{"compound": "Pt3TeSSe4", "space_group": "Cm", "method": "PBE+D3(BJ)", "theoretical density [g/cc]": 9.699, "mean nearest-neighbour distance [Å]": 2.502, "a [Å]": 6.565, "b [Å]": 11.37, "unit-cell parameter c [Å]": 4.865, "conventional-cell β [degrees]": 90.69}
{"compound": "NaAu2Zn3", "space_group": "P6/mmm", "method": "r²SCAN", "bulk elastic modulus [GPa]": 74}
{"compound": "NaHSe", "space_group": "P21/m", "method": "r²SCAN", "bulk elastic modulus [GPa]": 20}
{"compound": "hexagonal close-packed lanthanum", "method": "PBEsol", "a [Å]": 3.657, "unit-cell parameter c [Å]": 5.942, "theoretical density [g/cc]": 6.703, "mean nearest-neighbour distance [Å]": 3.645, "lab value": "La (hexagonal, P63/mmc): density = 6.15 g/cm³"}
{"compound": "Sn2GeS2Se4", "space_group": "No. 8", "system": "nanosheet, 2 ML", "method": "PBE+D3(BJ)", "energy of cleavage [J m⁻²]": 0.37}
{"compound": "RbBiClF6", "space_group": "No. 2", "method": "HSE06", "computed bandgap energy [eV]": 2.04}
{"compound": "CrTa2O6", "space_group": "P21/c", "method": "HSE06", "HSE06 band gap [eV]": 1.23}
{"compound": "CaHgZnTe3", "space_group": "No. 156", "method": "HSE06@PBE", "computed bandgap energy [eV]": 1.15}
{"compound": "boron phosphide", "space_group": "No. 194", "method": "PBEsol+D3(BJ)", "atomic volume [Å³ per atom]": 9.9, "lab value": "BP (F-43m): volume = 11.68 Å³/atom (diffraction)"}
{"compound": "Y4Ni4Si7", "space_group": "No. 63", "method": "r²SCAN", "theoretical density [g/cc]": 5.29, "formation energy ΔEcp relative to the most competing phases [meV per atom]": 58, "atomisation energy per atom [eV per atom]": 5.34, "density of states at the Fermi energy [per eV per atom]": 0.37}
{"compound": "Hg2ZnTe3", "space_group": "I-4m2", "method": "LDA", "computed bandgap energy [eV]": 0.00}
{"compound": "Nb3Os", "space_group": "No. 223", "system": "cell parameters taken from Mo3Os", "method": "PBE", "computed bandgap energy [eV]": 0.00, "lab value": "unstrained Nb3Os (Pm-3n): band gap = 0 eV (a metal, no gap)"}